Computed values

r2SCAN+rVV10 predicts that AgAuF4 (space group C2/c) has a C46 of 4.4 GPa. r2SCAN predicts that CaPd₂Zn₂ (space group I4/mmm) has an Im ε_inter at ħω = 3 eV of 7.3 and an Im ε_inter at ħω = 5 eV of 4.3. r2SCAN predicts that Ca₂AgZn₂P₃ (space group P6₃/mmc) has a compression modulus of 72 GPa. r2SCAN gives Mn₄CoPb₂ (space group I4/mcm) a site magnetic moment (max.) of 3.76 Bohr magnetons, a saturation magnetisation μ_0M_s of 1.50 T, a magnitude of the spin polarization at the Fermi level of 44 % and an energy advantage of parallel spin alignment over the best alternative arrangement of 14 meV per magnetic atom. r2SCAN with HSE06 band edges predicts that the palladium vacancy in Ti₂Pd₂AlSb (space group I-42d) (remark: further charges may be stable) has a number of unpaired electrons (q = +1) of 1 and a number of unpaired electrons (q = 0) of 0.00. r2SCAN predicts that Au₅AlBi (space group P4/mmm) has a Drude plasma frequency of 6.35 eV, a square root of the mean-square Fermi velocity of 9.75 ×10⁵ m/s, a bulk resistivity × electron mean free path of 12.4 ×10⁻¹⁶ Ω m², a minimum unscreened plasma frequency of 5.79 eV, a maximum plasma frequency of 6.61 eV and a figure of merit ρλ along the optimal transport axis of 11.5 ×10⁻¹⁶ Ω m². LDA predicts that ScTiAuGa (space group P4mm) has a formation enthalpy of -0.59 eV per atom. PBEsol+DMFT gives MgNi₂Ga (space group P4/mmm) a largest paramagnetic-state d-shell local moment at long times of 0.064 Bohr magnetons, a highest instantaneous on-site magnetic moment of the d electrons of 0.920 Bohr magnetons and a mass enhancement factor of 1.247. r2SCAN with HSE06 band edges predicts that the titanium vacancy in In₂Ti₂O₇ (space group C2/m) (remark: further charges may be stable) has a trap level Et − Ev (3+/2+) of 1.37 eV, a trap depth Ec − Et (3+/2+) of 3.50 eV, a trap level Et − Ev (2+/+) of 1.44 eV, a trap depth Ec − Et (2+/+) of 3.43 eV, a trap level Et − Ev (+/0) of 2.22 eV and a trap depth Ec − Et (+/0) of 2.64 eV. r2SCAN gives Sr3Ga3Ge2SbO14 (space group P321) (remark: signs depend on the cell's orientation) a second harmonic generation (SHG) coefficient d11 of -1.20 pm/V. r2SCAN+rVV10 gives an Ag₂CuTaTe₄(110) slab (space group P-42m) (terminated by half a plane of Ag₂Te₂ over CuTaTe₂) an outward displacement of the outermost Te atoms relative to the slab centre of 0.00 Å and an outward displacement of the outermost Ag atoms relative to the slab centre of -0.39 Å. r2SCAN shifted to the HSE06 gap predicts that rubidium tetrafluoroaluminate (space group P4/mbm) has a direct absorption edge (α = 1 μm⁻¹) of 9.99 eV, a calculated absorption edge offset above Eg of 0.46 eV, a direct absorption edge (α = 10 μm⁻¹) of 10.73 eV, a linear absorption coefficient (direct transitions, 589 nm) of 0.00 per μm and a photovoltaic efficiency limit of a 0.5 μm film from direct optical transitions of 0.0 %. r2SCAN gives BaHgSe₂ (space group Pnma) a net magnetization of 0.00 μB per atom. r2SCAN predicts that LaIn₂Pb (space group P4/mmm) has a Drude plasma frequency of 6.33 eV, a square root of the mean-square Fermi velocity of 9.28 ×10⁵ m/s, a bulk resistivity × electron mean free path of 12.3 ×10⁻¹⁶ Ω m², a minimum unscreened plasma frequency of 6.22 eV, a maximum plasma frequency of 6.55 eV and a figure of merit ρλ along the optimal transport axis of 11.6 ×10⁻¹⁶ Ω m². r2SCAN+rVV10 predicts that gallium monobromide (space group C2/m) has an effective electron mass at 9° to the a direction of 0.31 m₀, an effective electron mass in the b direction of 0.58 m₀ and an effective mass of electrons at an angle of 9° to the normal of the ab plane of 0.77 m₀. r2SCAN predicts that Li₅GeP₃ (space group P2₁/c) has an average partial charge on lithium by Bader partitioning of 0.87 e, an average partial charge on germanium by Bader partitioning of 0.64 e and an average partial charge on phosphorus by Bader partitioning of -1.67 e. r2SCAN+rVV10 predicts that NaTl3Ce2S6 (space group C2/m) has a calculated Eg^dir of 0.86 eV and a calculated Eg^SOC of 0.77 eV. r2SCAN gives Sr₂ZnMoO₆ (space group P2₁/c) a pressure coefficient of the band gap dE_g/dP of -14.2 meV/GPa, a calculated dE_g/d ln V of 2.11 eV, a calculated dE_g^dir/d ln V of 1.87 eV and a bulk modulus −V(∂P/∂V) of 149 GPa. r2SCAN+rVV10 gives BiPdTe (space group Pmn2₁) a Vzz(Bi) of 52.3 ×10²¹ V/m², an asymmetry parameter η of the Bi EFG tensor of 0.03, an unsigned quadrupole coupling constant (QCC) of Bi of 534 MHz, a position of the highest-frequency peak in the bismuth NQR spectrum of 89.0 MHz, a Vzz(Pd) of 1.99 ×10²¹ V/m² and an asymmetry parameter η of the Pd EFG tensor of 0.51. r2SCAN shifted to the HSE06 gap predicts that La₄Al₆O₁₅ (space group C2/c) has a direct absorption edge (α = 1 μm⁻¹) of 6.37 eV, a calculated absorption edge offset above Eg of 0.23 eV, a direct absorption edge (α = 10 μm⁻¹) of 6.67 eV, a linear absorption coefficient (direct transitions, 589 nm) of 0.00 per μm and a photovoltaic efficiency limit of a 0.5 μm film from direct optical transitions of 0.0 %. r2SCAN gives NaGaH₃BP₂O₁₀ (space group C2/c) a formation enthalpy of -2.10 eV per atom. r2SCAN predicts that In₃Al₈BiP₁₂ (space group P1) has a high-frequency dielectric constant ε∞ (r2SCAN) of 9.13. r2SCAN predicts that LaPd (space group Pnma) has an Im ε_inter at ħω = 3 eV of 12 and an Im ε_inter at ħω = 5 eV of 7.9. r2SCAN+U predicts that GeVF₅ (space group C2/c) has a mean Ge Bader volume of 17.9 Å^3, a mean V Bader volume of 7.9 Å^3 and a mean F Bader volume of 14.6 Å^3. PBEsol predicts that MnRu₄Pb₃ (space group I4/mmm) (+1.6% (001) biaxial strain) has a calculated band gap of 0.00 eV. r2SCAN gives Ag₆ZrF₁₂ (space group R-3) a shear modulus G of 9.7 GPa, a Young's modulus E of 27.6 GPa, a Poisson ratio of 0.42, a density ρ of 5.51 g cm⁻³, a bulk modulus −V(∂P/∂V) of 59.0 GPa and a universal elastic anisotropy index of 0.27. r2SCAN+rVV10 predicts that KTl2SbBr6 (space group R3) has a Vzz(K) of 1.21 ×10²¹ V/m², an asymmetry parameter η of the K EFG tensor of 0.00, an unsigned quadrupole coupling constant (QCC) of K of 1.76 MHz, a position of the highest-frequency peak in the potassium NQR spectrum of 0.880 MHz, a Vzz(Sb) of -0.17 ×10²¹ V/m² and an asymmetry parameter η of the Sb EFG tensor of 0.00. r2SCAN predicts that MnRhIr₂ (space group I-4m2) has a calculated band gap of 0.00 eV. r2SCAN predicts that a neutral Ag-on-Sn antisite (site 2 of 3) in La2AgAu3Sn4 (space group P-4m2) (30-atom cell, from the pure elements) has a formation energy E_f of 0.13 eV. r2SCAN+U gives Sm2NiMnO6 (space group P21/c) (at 300 K) a phonon thermal conductivity (κph) of 6.9 W m-1 K-1, a lattice thermal conductivity without isotope scattering of 7.1 W m-1 K-1, a lattice thermal conductivity at a crystallite size of 100 nm of 4.1 W m-1 K-1, a thermal diffusivity of the lattice of 2.4 mm²/s, a ρc_v of 2.89 MJ/(m³ K) and a heat-capacity-weighted anharmonic phonon linewidth as a percentage of frequency of 1.8. r2SCAN gives Nb2FePdSn2 (space group I-42d) a static dielectric constant κ of 40.3. r2SCAN gives Rh (space group Fm-3m) (-1.2% uniaxial strain along [111]) an average volume per atom of 13.6 Å^3/atom. Measurements on unstrained Rh (Fm-3m) find a volume of 13.75 Å³/atom (diffraction).